HSE06 + SOC predicts that hole carriers in RbBS$_2$ in No. 167 has a thermopower at 600 K for a doping level of 1e+18 cm⁻³ of 662 μV/K, a thermopower at 600 K for a doping level of 1e+19 cm⁻³ of 464 μV/K, a thermopower at 600 K for a doping level of 1e+20 cm⁻³ of 269 μV/K and a thermopower at 600 K for a doping level of 1e+21 cm⁻³ of 100 μV/K.
r²SCAN+rVV10 predicts that Cs2RhBr2Cl4 in I4/mmm has a magnetization of 0.044 T and a spin polarization P at the Fermi energy of -100 %.
r²SCAN+rVV10 predicts that KHgI$_3$·H$_2$O in No. 33 has a hull distance of 0.0 meV/atom, an E$_{coh}$ of 2.65 eV per atom, a volumetric mass density of 4.71 g/cm3 and a SOC-corrected formation energy of -0.952 eV per atom.
r²SCAN+rVV10 gives the (001) surface of Zn2Sn2Sb3As in C2 (ending in half a plane of Sb over Zn) a surface energy of 0.67 J m⁻².
MACE-MPA-0 (machine-learned potential) gives SnNiSb in F-43m a lowest optical phonon frequency at Γ (imaginary shown as negative) of 118.5 cm-1.
r²SCAN+rVV10 gives K$_3$RbCs$_4$H$_8$ in No. 166 a main component V$_{zz}$ of the EFG tensor at Rb of 2.97 ×10²¹ V/m², an asymmetry parameter η of the Rb EFG tensor of 0.00, a size of the Rb NMR quadrupolar coupling C$_Q$ of 9.60 MHz, a highest ν$_{NQR}$(Rb) of 4.80 MHz, a main component V$_{zz}$ of the EFG tensor at K of 0.90 ×10²¹ V/m² and an asymmetry parameter η of the K EFG tensor of 0.40.
MACE-MPA-0 (machine-learned potential) gives SrMoF6 in I4/m (remark: doubtful) a lowest optical phonon frequency at Γ (imaginary shown as negative) of 24.15 cm-1.
r²SCAN+U predicts that Co$_3$P$_4$O$_{16}$ in No. 14 has a pressure derivative of the band gap of -35.0 meV/GPa, a computed band gap volume deformation potential of 0.96 eV, a computed volume deformation potential of the minimum direct band gap of 1.30 eV, a relative change in magnetic moment per unit volumetric strain, (dM/M)/(dV/V) of 0.18 and a modulus of hydrostatic compression of 27.5 GPa.
r²SCAN+rVV10 predicts that La5GeBi4 in I4/m has a formation energy from the elements of -1.17 eV per atom.
BEEF-vdW gives SiBiSe3 in R-3 an effective mass of electrons of 0.20 mₑ.
r²SCAN+rVV10 with HSE06 band edges gives the point defect Li$_\text{Cd}$ in Cd$_3$Te$_2$Se in No. 9 (4a site at x = 0, y = 0.08, z = 0, growth conditions giving the lowest defect formation energy) a defect formation energy of the 0 charge state for E$_F$ at the valence band edge of 1.05 eV and a defect formation energy of the -1 charge state for E$_F$ at the valence band edge of 1.11 eV.
r²SCAN+U predicts that MgMnO3 in Pnma (at 600 K) has a single-grain lattice thermal conductivity κ$_l$ (a axis, 100 nm grain) of 3.3 W m⁻¹ K⁻¹, a lattice contribution to the thermal conductivity along b within one grain of size 100 nm of 3.6 W m⁻¹ K⁻¹ and a lattice thermal conductivity along the c axis within a single 100 nm grain of 3.1 W m⁻¹ K⁻¹.
r2SCAN meta-GGA gives Ca3Ni4Si4 in Immm a cell volume per atom of 17.1 Å³ per atom.
r2SCAN meta-GGA predicts that MnVHf in No. 74 (remark: metallic, and in good metals electrons carry most of the heat) has a K/μ of 1.60, a longitudinal sound velocity of 4.61 km/s, a speed of sound (transverse waves) of 2.69 km/s, a mean sound speed of 2.99 km/s, a Debye temperature of 353 K and a glass limit of κ$_{lat}$ of 0.88 W m⁻¹ K⁻¹.
r²SCAN+rVV10 gives C$_8$H$_6$O$_4$S$_2$W in No. 2 (pressure: 2 GPa) an effective mass of electrons of 2.88 mₑ.
r²SCAN with HSE06 band edges gives the point defect Sn$_\text{In}$ in In$_2$C$_3$N$_6$ in No. 167 (Δμ from equilibrium with the host's decomposition products) a defect formation energy of the +1 charge state for E$_F$ at the valence band edge of -1.27 eV and a defect formation energy of the -1 charge state for E$_F$ at the valence band edge of 4.03 eV.
r2SCAN meta-GGA predicts that UAsSe in No. 129 has a real part of the dielectric function at 633 nm of 1.3 and an imaginary part of the dielectric constant at a wavelength of 633 nm of 5.2.
r²SCAN+rVV10 predicts that C$_{18}$H$_{12}$N$_6$ in No. 2 has an energy offset between the first and second valence bands of 0.00 eV.
r²SCAN+rVV10 gives P41212 MgAs4(101) on P42/mnm TiO2(100) a work of separation per unit area of 0.604 J m⁻², a minimum interfacial distance of 1.93 Å and an interface dipole potential of -0.845 eV.
r2SCAN meta-GGA gives the YIn$_3$/AlN (10$\bar{1}$0) interface a specific interface energy γ$_i$ of 1.81 J m⁻².
HSE06 hybrid DFT gives ScCsS$_2$ in No. 194 (uniaxial strain ε = -4.5% along [1$\bar{1}$00]) a lowest optical phonon frequency at Γ (imaginary shown as negative) of 46.85 cm-1.
PET-MAD-S 1.6 (machine-learned potential) gives VCa$_2$AsO$_7$ in No. 8 a cell volume per atom of 14.6 Å³ per atom.
HSE06 hybrid DFT predicts that B3AsO6 in C2 has a high-frequency dielectric constant of 2.97, a n of 1.72, a linear birefringence of 0.222, a sub-bandgap reflectance of 0.071 and a clamped-ion polarisability of 10.2 Å³ per formula unit.
r2SCAN meta-GGA predicts that BeHgSe$_2$ in No. 33 has a fixed-lattice dE_VBM/dT at 300 K of 0.15 meV/K, a fixed-lattice zero-point renormalisation of the valence band edge of 45 meV and a valence band edge shift at 300 K (fixed lattice) of 73 meV.
r2SCAN meta-GGA gives La3Ir2 in P-3m1 a Drude plasma energy ħΩ_p of 3.84 eV, an rms Fermi velocity ⟨v_F²⟩^(1/2) of 4.90 ×10⁵ m/s, a bulk resistivity × electron mean free path of 17.0 ×10⁻¹⁶ Ω m², a minimum plasma energy ħω_p of 3.64 eV, a largest principal plasma frequency of 3.94 eV and an electrical resistivity times electron mean free path (ρ·λ) for transport along the best axis of 16.0 ×10⁻¹⁶ Ω m².
r2SCAN meta-GGA gives TiMn$_3$Ba$_4$O$_{12}$ in No. 166 a volumetric mass density of 6.18 g/cm3, an energy relative to competing phases of -4 meV/atom and an E$_{coh}$ of 5.66 eV per atom.
rVV10 gives half-Heusler BiPtLu a formation energy from the elements of -0.91 eV per atom.
MACE-MPA-0 (machine-learned potential) predicts that orthorhombic PtSi (uniaxial strain ε = -1% along [001]) has a cell volume per atom of 15.1 Å³ per atom. In experiments on unstrained PtSi (Pnma), the volume is 14.95 Å³/atom (diffraction).
r²SCAN+U predicts that GaInNiO$_4$ in No. 74 has an incompressibility of 189 GPa.
HSE06 hybrid DFT predicts that Cu$_2$Pt$_3$ (110) in No. 83 (4.3 Å thick film) has an average DOS within approximately ±0.2 eV of the Fermi level of 0.510 states/eV per atom.
r2SCAN meta-GGA gives HfY$_2$S$_5$ in No. 62 a maximum phonon wavenumber of 367 cm-1, a zone-center wavenumber ν$_{LO}$ of the highest longitudinal mode of 367 cm-1, an average phonon frequency ⟨ω⟩ of 206 cm-1, a Debye temperature Θ$_D$ based on the mean phonon frequency ⟨ω⟩ of 396 K, a maximum phonon gap width Δω$_{max}$ of 0 cm-1 and a zero-point energy correction of 38.4 meV/atom.
r²SCAN+rVV10 gives Fm-3m Rh2P(111) on Fm-3m K2PtCl6(111) a minimum interfacial distance of 2.45 Å and an interface dipole potential of -0.26 eV.